Simulation summary

In the lab, N (solid) at ambient pressure shows a density of 1.03 g/cm³ (solidified gas). HSE06+D3 predicts that gamma-nitrogen (N) (under 2 GPa) has a c-axis lattice parameter of 4.925 angstrom, a ρ of 1.403 g cm⁻³ and a mean NN distance of 1.101 angstrom.
Experiment gives Mg3BN3 (tetragonal, high-pressure phase) a density of 2.8 g/cm³ (calculated from lattice parameters). DFT-HSE06 gives tetragonal Mg$_{3}$BN$_{3}$ [P4/mmm] (biaxially strained by +1.5% in the (100) plane) a c-axis lattice parameter of 7.977 angstrom, a ρ of 2.735 g cm⁻³, a mean NN distance of 1.763 angstrom, a min. Mg–1NN distance of 2.042 angstrom, a longest Mg–X distance (X = first-shell neighbor) of 2.270 angstrom and an ε$_{⊥}$ (normal to the (100) plane) of -0.334 %.
DFT-r2SCAN gives rhombohedral NiMoF$_{6}$ [R$\bar{3}$] a c-axis lattice parameter of 13.92 angstrom, a ρ of 4.429 g cm⁻³ and a mean NN distance of 1.963 angstrom.
In experiments on SNF (P-421c) at ambient pressure, a = 9.193, c = 4.299 Å (structure refinement). r²SCAN+D3(BJ) predicts that tetragonal SNF [P$\bar{4}$2$_{1}$c] (under 2 GPa) (remark: doubtful: two programs disagree under rev-vdW-DF2) has a c-axis lattice parameter of 3.979 angstrom and a volumetric strain of -7.852 %.